First-principles data

crystal & space group & case & lab value & method & remark & result \\
\hline
CaTiTeO6 & P-31c & - & - & r²SCAN & - & nearest-neighbour bond length d(Te–O) 1.93 Å; nearest-neighbour bond length d(Ti–O) 1.97 Å; nearest-neighbour bond length d(Ca–O) 2.40 Å \\
cubic PbTiO$_{3}$(100)/orthorhombic PbZrO$_{3}$(100) & - & - & - & r2SCAN+rVV10 with HSE06 band edges & - & valence band offset E$_{v}$(PbTiO$_{3}$) − E$_{v}$(PbZrO$_{3}$) -0.263 eV; conduction band offset E$_{c}$(PbTiO$_{3}$) − E$_{c}$(PbZrO$_{3}$) -1.09 eV \\
Al$_{2}$GeN$_{4}$Zn & I$\bar{4}$2m, #121 & temperature: 300 & - & Boltzmann equation in PET-MAD, on a structure that the potential relaxed and DFT didn't & - & mean lattice thermal conductivity κ$_{L}$ at room temperature (BTE, machine learning potential) 83.33 W/(m K); κ$_{ph}$ at room temperature along the most thermally conductive direction, from the BTE using a machine learning potential (MLP) 88.04 W/(m K); MLIP-BTE phonon thermal conductivity at room temperature, minimised over all directions 73.91 W/(m K); max/min LTC anisotropy at room temperature (MLIP-BTE) 1.19; mean lattice contribution to the thermal conductivity at room temperature with all elements monoisotopic (Boltzmann equation, machine-learnt potential) 91.92 W/(m K); average fractional linewidth Γ/ω at room temperature from the phonon BTE with an ML potential 0.41 % \\
LiBi3O4I2 & Amm2 & - & - & r²SCAN & - & density of states effective mass for electrons 0.90 m_0; CB effective density of states at room temperature 2.1e+19 cm⁻³; spacing of the two lowest CBs 0.08 eV; m$_{h}$ 0.92 m_0; hole DOS mass m$_{dh}$ 2.4 m_0; effective density of states in the valence band at room temperature 9.1e+19 cm⁻³ \\
LaO$_{3}$Sc & P2$_{1}$/m, #11 & - & LaO3Sc (Pnma): band gap = 6.0 eV (onset of optical conductivity) & HISS+SOC & - & calculated E$_{g}$ 6.0 eV \\
Ga$_{2}$LiNaO$_{12}$Si$_{4}$(100) surface & C2, #5 & - & - & band alignment in G0W0 (on r2SCAN's bands) & a learned potential puts a cut that couldn't be used 0.23 J/m² lower & IP (G0W0, most stable surface) 9.90 eV; G0W0 electron affinity of the most stable surface 1.87 eV \\
FLi$_{2}$O$_{2}$V & C2/m, #12 & - & - & r2SCAN+U & - & nearest-neighbour bond length d(V–O) 2.00 Å; nearest-neighbour bond length d(Li–F) 2.02 Å \\
HgSeCl & P-1 & - & - & r2SCAN+rVV10 & - & volume per atom 27 Å³/atom \\
C$_{6}$H$_{6}$CuN$_{5}$ & Pmmn, #59 & - & - & r2SCAN+rVV10 & - & per-atom electron population of the occupied Cu(3d) states 9.6; band center ε_3d − E$_{VBM}$ of occupied Cu states -0.73 eV; per-atom electron population of the occupied C(2p) states 2.4; band center ε_2p − E$_{VBM}$ of occupied C states -6.18 eV; per-atom electron population of the occupied N(2p) states 3.6; band center ε_2p − E$_{VBM}$ of occupied N states -4.98 eV \\
PrFeGe3 & I4mm & - & - & r²SCAN & - & dν/dP of the highest-wavenumber mode 5.1 cm-1/GPa; Gruneisen parameter of the highest phonon mode 1.46; lowest Grüneisen parameter among modes from 50 cm-1 upward 0.9; bulk modulus B 85 GPa \\
Al$_{3}$AuFe$_{2}$(101) surface & P4/mmm, #123 & half a layer of Al termination above AuAl & - & r²SCAN & - & E$_{vac}$ − E$_{F}$ 4.2 eV \\
PrPd2As2 & I4/mmm & - & - & r²SCAN & - & N(E$_{F}$) 0.28 per eV per atom \\
Y3AlO6 & Cmc21 & - & - & r²SCAN & - & average QTAIM atomic volume of Y 12.4 Å³; average QTAIM atomic volume of Al 3.6 Å³; average QTAIM atomic volume of O 14.9 Å³ \\
Mn2P3O10 & P21/m & - & - & r2SCAN+U & - & volume per atom 12 Å³/atom \\
ordered Hf$_{0.5}$Zr$_{0.5}$Si & P2$_{1}$/m, #11 & - & - & HSE06 & - & calculated band gap in the presence of spin-orbit coupling 0.00 eV \\
Mn$_{2}$O$_{9}$Sr$_{3}$Ti & P$\bar{3}$m1, #164 & - & - & r²SCAN & - & Curie-Weiss temperature θ$_{CW}$ -337 K; magnon bandwidth 35 meV; maximum magnon velocity 17 km s⁻¹ \\
BaPd4B & P6/mmm & - & - & r²SCAN & - & imaginary dielectric function ε$_{2}$ (interband only) at 3 eV 12; imaginary dielectric function ε$_{2}$ (interband only) at 5 eV 5.4 \\
IrNi$_{2}$Sc$_{3}$ & P4/mmm, #123 & - & - & r²SCAN & - & reflectance (λ = 450 nm) 34 %; reflectance (λ = 550 nm) 36 %; reflectance (λ = 633 nm) 49 %; reflectance (λ = 650 nm) 52 % \\
Ge$_{6}$Ir$_{7}$Zr$_{4}$ & Im$\bar{3}$m, #229 & - & - & r²SCAN & - & DOS at E$_{F}$ with SOC 0.22 per eV per atom \\
Cl$_{8}$CsMn$_{2}$Sn & P$\bar{3}$, #147 & - & - & r2SCAN+U+rVV10 & - & nearest-neighbour bond length d(Mn–Cl) 2.29 Å; nearest-neighbour bond length d(Sn–Cl) 2.62 Å; nearest-neighbour bond length d(Cs–Cl) 3.72 Å \\
MgS$_{3}$Sr$_{2}$ & Pnma, #62 & - & - & r²SCAN & - & per-atom electron population of the occupied S(3p) states 5.5; band center ε_3p − E$_{VBM}$ of occupied S states -1.47 eV \\
C$_{2}$LaRu$_{2}$ & Fddd, #70 & - & - & r²SCAN & - & lowest principal value of ρ$_{e}$-ph at room temperature from r2SCAN with any correction for spin-orbit interaction 52.17 μΩ·cm \\
BaI$_{6}$Pb$_{2}$ & R$\bar{3}$m, #166 & - & - & r2SCAN+rVV10 & - & ΔE$_{f}$ -1.4 eV/atom \\
NbScZn$_{4}$ & F$\bar{4}$3m, #216 & - & - & r²SCAN & - & reflectance (λ = 450 nm) 47 %; reflectance (λ = 550 nm) 52 %; reflectance (λ = 633 nm) 49 %; reflectance (λ = 650 nm) 50 % \\
La4CoPdSn8 & Cm & - & - & GGA-PBEsol & - & density of states within about 0.4 eV of the Fermi energy 0.574 states/eV per atom \\
NiS$_{3}$SrZr & Cmcm, #63 & - & - & r²SCAN & - & calculated E$_{g}$ 0.0 eV \\
AgRhS$_{2}$ & R3m, #160 & - & - & r²SCAN & - & pressure coefficient of the band gap dE_g/dP 18.3 meV/GPa; calculated dE_g/d ln V -1.83 eV; calculated hydrostatic deformation potential of the lowest direct gap (dE/d ln V) -1.34 eV; bulk modulus (K) 100 GPa \\
Ni$_{3}$Pt$_{5}$ & P4/mmm, #123 & alternating spin-up and spin-down (110) planes & - & vdW-DF2 & - & total magnetic moment per atom 0.0 μB/atom \\
Sr2Mg(BO3)2 & C2/m & (11-2) surface, ending in 2 O over Sr & - & r²SCAN & - & calculated band gap energy at the crystal face 4.30 eV \\
Mo$_{5}$Nb$_{2}$Ta & I4/mmm, #139 & (001) plane strained biaxially by -0.5% & - & PET-OMat-S (machine-learned potential) & - & lowest q = 0 optical phonon frequency ν$_{opt}$ (minus sign if imaginary) 124.0 cm^-1 \\
Ag$_{3}$Te$_{4}$V & Pmn2$_{1}$, #31 & - & - & r2SCAN+rVV10 & - & CBM effective mass 1.80 m_0 \\
Au$_{2}$CLa$_{6}$Rh & P2$_{1}$/c, #14 & - & - & r²SCAN & - & nearest-neighbour bond length d(La–C) 2.63 Å; nearest-neighbour bond length d(La–Rh) 2.85 Å; nearest-neighbour bond length d(La–Au) 3.12 Å \\